DFT results

r2SCAN gives Au₅Sn alloyed with Pd at 10 of 20 Au positions and Ga at 2 of 4 Sn positions a volumetric change from elements to compound of -5.50 %, a formation energy (E_form) of -0.263 eV/atom and an energy above competing phases of 0.081 eV/atom.

r2SCAN gives Ba3 O11 Te4 in P1̄ a constant-volume heat capacity at 50 K of 119 J/(mol K), a constant-volume heat capacity at 100 K of 218 J/(mol K), a constant-volume heat capacity at 200 K of 317 J/(mol K), a constant-volume heat capacity at 298 K of 367 J/(mol K), a constant-volume heat capacity at 600 K of 423 J/(mol K) and a constant-volume heat capacity at 1000 K of 439 J/(mol K).

PET-MAD, harmonic, on a structure that the potential relaxed and DFT didn't gives RbSr2AsI2 in P-3m1 an ω_upper/ω_lower of the lowest phonon gap (MLIP, 1 if none) of 1.06, a ZPE (MLIP) of 17.1 meV/atom and a S_vib (298 K, MLIP) of 286.2 J/(mol K).

r2SCAN+rVV10 predicts that a-InAgAsSe (atomic ratio In:Ag:As:Se = 14:9:5:72) (remark: a learned potential made the glass) has a phonon entropy Sph (T = 300 K) of 5.28 k_B per atom and a zero point energy EZP of 23.1 meV/atom.

r2SCAN predicts that Ge2 La3 Zn3 in Cmcm has an E above hull of 56 meV/atom, an energy of cohesion of 3.65 eV atom⁻¹, a density of states at the Fermi energy of 0.59 per eV per atom, a bare Sommerfeld coefficient of 11.20 mJ/(mol K²) and a ρ_calc of 6.38 g cm⁻³.

r2SCAN predicts that In1 Mn1 S3 Zr1 in Cmcm has an E above hull of 88 meV/atom, an energy of cohesion of 4.55 eV atom⁻¹, a density of states at the Fermi energy of 0.27 per eV per atom, a bare Sommerfeld coefficient of 3.78 mJ/(mol K²) and a ρ_calc of 4.58 g cm⁻³.

r2SCAN gives Al4 Au4 Ba3 in I4̄3m an E above hull of 58 meV/atom, an energy of cohesion of 3.74 eV atom⁻¹, a density of states at the Fermi energy of 1.09 per eV per atom, a bare Sommerfeld coefficient of 28.3 mJ/(mol K²), a ρ_calc of 7.86 g cm⁻³ and a spin-orbit-corrected formation energy per atom of -0.664 eV atom⁻¹.

r2SCAN predicts that BiPtAlO6 in P-31c has a constant-volume heat capacity at 50 K of 20.7 J/(mol K), a constant-volume heat capacity at 100 K of 58.5 J/(mol K), a constant-volume heat capacity at 200 K of 123.3 J/(mol K), a constant-volume heat capacity at 298 K of 162.9 J/(mol K), a constant-volume heat capacity at 600 K of 205.2 J/(mol K) and a constant-volume heat capacity at 1000 K of 216.9 J/(mol K).

r2SCAN predicts that As1 Pd1 Pt2 in Cmcm has an E above hull of 58 meV/atom, an energy of cohesion of 4.80 eV atom⁻¹, a density of states at the Fermi energy of 0.33 per eV per atom, a bare Sommerfeld coefficient of 3.12 mJ/(mol K²), a ρ_calc of 14.77 g cm⁻³ and a spin-orbit-corrected formation energy per atom of -0.190 eV atom⁻¹.

r2SCAN gives Pd5Pt2Ag2 in P-1 an E above hull of 34 meV/atom, an energy of cohesion of 4.20 eV atom⁻¹, a density of states at the Fermi energy of 1.10 per eV per atom, a bare Sommerfeld coefficient of 23.40 mJ/(mol K²), a ρ_calc of 13.6 g cm⁻³ and a spin-orbit-corrected formation energy per atom of -0.027 eV atom⁻¹.

PBEsol+DMFT gives Ag1 Nb1 Zr1 in I4mm an electronic specific heat coefficient of 5.472 mJ/(mol K²).

r2SCAN predicts that W2RhPt in Pmm2 has an E above hull of 14 meV/atom, an energy of cohesion of 6.98 eV atom⁻¹, a density of states at the Fermi energy of 0.47 per eV per atom, a bare Sommerfeld coefficient of 4.40 mJ/(mol K²), a ρ_calc of 18.53 g cm⁻³ and a spin-orbit-corrected formation energy per atom of -0.203 eV atom⁻¹.

r2SCAN+rVV10 gives Ba5SiAt4 in I4/m an E above hull of 0.0 meV/atom, a density of states at the Fermi energy of 0.52 per eV per atom, a bare Sommerfeld coefficient of 12.2 mJ/(mol K²), a ρ_calc of 5.80 g cm⁻³ and a spin-orbit-corrected formation energy per atom of -1.184 eV atom⁻¹.

PBEsol+DMFT predicts that titanium monoaluminide (TiAl) in Pmma has an electronic specific heat coefficient of 6.226 mJ/(mol K²).

Measurements on GaN (P63mc) find a heat capacity of 36 J/(mol K) and a standard entropy of 36.5 J/(mol K) (powder, 298 K, heat-capacity calorimetry). Measurements on GaN (hexagonal, P63mc) find a linear thermal expansion coefficient of 5.59 10⁻⁶/K. r2SCAN gives gallium mononitride (GaN) in P4₂/mnm a mean linear thermal expansivity at 300 K of 3.437 ×10⁻⁶ K⁻¹, a Gruneisen gamma at 300 K of 0.764, a constant-pressure heat capacity at 300 K of 35.40 J/(mol K) and a S(298.15 K) of 32.76 J/(mol K).

Measurements on Au5 Sn1 (ζ', hcp, R32) find a density of 17.08 g/cm³. Measurements on Au5 Sn1 (ζ′, hcp, R32) find a formation enthalpy of -34.8 kJ/mol. r2SCAN gives Au5 Sn1 in P1̄ an E above hull of 57 meV/atom, an energy of cohesion of 3.38 eV atom⁻¹, a density of states at the Fermi energy of 0.32 per eV per atom, a bare Sommerfeld coefficient of 4.56 mJ/(mol K²), a ρ_calc of 16.56 g cm⁻³ and a spin-orbit-corrected formation energy per atom of 0.021 eV atom⁻¹.

r2SCAN predicts that Ba2 Cu1 Pd2 in C2/c has an E above hull of 55 meV/atom, an energy of cohesion of 3.65 eV atom⁻¹, a density of states at the Fermi energy of 0.38 per eV per atom, a bare Sommerfeld coefficient of 4.50 mJ/(mol K²) and a ρ_calc of 7.18 g cm⁻³.

PBEsol+DMFT gives Ir1 O4 V1 in Cmmm an electronic specific heat coefficient of 30.048 mJ/(mol K²).

r2SCAN+rVV10 gives Ag1 Bi1 Sn1 in R3̄m an E above hull of 91 meV/atom, an energy of cohesion of 2.97 eV atom⁻¹, a density of states at the Fermi energy of 0.26 per eV per atom, a bare Sommerfeld coefficient of 1.80 mJ/(mol K²), a ρ_calc of 8.44 g cm⁻³ and a spin-orbit-corrected formation energy per atom of 0.106 eV atom⁻¹.

r2SCAN predicts that Ge9 Sb3 Ti20 in Pm has an E above hull of 31 meV/atom, an energy of cohesion of 4.94 eV atom⁻¹, a density of states at the Fermi energy of 0.68 per eV per atom, a bare Sommerfeld coefficient of 51.5 mJ/(mol K²), a ρ_calc of 6.13 g cm⁻³ and a spin-orbit-corrected formation energy per atom of -0.684 eV atom⁻¹.

r2SCAN gives Ba1 O6 Te1 V1 in P3̄1c a phonon entropy Sph(50 K) of 18.9 J/(mol K), a phonon entropy Sph(100 K) of 54.9 J/(mol K), a phonon entropy Sph(200 K) of 124.2 J/(mol K), a phonon entropy Sph(298 K) of 184.5 J/(mol K), a phonon entropy Sph(600 K) of 317.7 J/(mol K) and a phonon entropy Sph(1000 K) of 426.6 J/(mol K).

PBEsol gives Hg1 Tl1 in Pm3̄m a mean linear thermal expansivity at 300 K of 36.58 ×10⁻⁶ K⁻¹, a constant-pressure heat capacity at 300 K of 54.58 J/(mol K) and a S(298.15 K) of 135.02 J/(mol K).

PBEsol+DMFT predicts that C2 Cr3 N2 Ti1 in C2/m has an electronic specific heat coefficient of 10.144 mJ/(mol K²).

r2SCAN gives WCuP metallic glass (atomic ratio W:Cu:P = 80:15:5) (remark: a learned potential made the glass) a phonon entropy Sph (T = 300 K) of 4.43 k_B per atom and a zero point energy EZP of 27.9 meV/atom.

PBEsol+DMFT gives Fe1 Mn1 W1 Zn1 in F4̄3m (constrained to the WMnFeAl lattice) an electronic specific heat coefficient of 25.256 mJ/(mol K²).

r2SCAN gives Al1 Pd1 Sc4 Zn2 in R3̄m an E above hull of 8 meV/atom, an energy of cohesion of 3.90 eV atom⁻¹, a density of states at the Fermi energy of 0.54 per eV per atom, a bare Sommerfeld coefficient of 10.08 mJ/(mol K²) and a ρ_calc of 4.97 g cm⁻³.

PBEsol+DMFT gives Ge4 Hf1 V1 in C2/m an electronic specific heat coefficient of 7.818 mJ/(mol K²).

r2SCAN gives Ca1 Ga4 Pd2 Ru1 in R3̄m an E above hull of 96 meV/atom, an energy of cohesion of 4.04 eV atom⁻¹, a density of states at the Fermi energy of 0.31 per eV per atom, a bare Sommerfeld coefficient of 5.76 mJ/(mol K²) and a ρ_calc of 7.57 g cm⁻³.

In the lab, unstrained NbN (phase not stated) shows a Sommerfeld coefficient of 2.6 mJ/(mol K²) (low-temperature specific heat). PBEsol+DMFT gives delta′-niobium(III) nitride (NbN) (ε_biax = +0.5% in the (112̄0) plane) an electronic specific heat coefficient of 1.054 mJ/(mol K²).

PBEsol+DMFT gives W2Co3Cu in R-3m (on the lattice of Nb2Co3Cu) an electronic specific heat coefficient of 34.914 mJ/(mol K²).

r2SCAN predicts that Co1 N1 O1 Zn1 in P4/nmm has a constant-volume heat capacity at 50 K of 12.8 J/(mol K), a constant-volume heat capacity at 100 K of 33.2 J/(mol K), a constant-volume heat capacity at 200 K of 63.6 J/(mol K), a constant-volume heat capacity at 298 K of 78.8 J/(mol K), a constant-volume heat capacity at 600 K of 93.6 J/(mol K) and a constant-volume heat capacity at 1000 K of 97.6 J/(mol K).

r2SCAN predicts that D024 ZrPd₃ has a phonon entropy Sph(50 K) of 11.6 J/(mol K), a phonon entropy Sph(100 K) of 46.8 J/(mol K), a phonon entropy Sph(200 K) of 103.6 J/(mol K), a phonon entropy Sph(298 K) of 141.2 J/(mol K), a phonon entropy Sph(600 K) of 209.2 J/(mol K) and a phonon entropy Sph(1000 K) of 260.0 J/(mol K).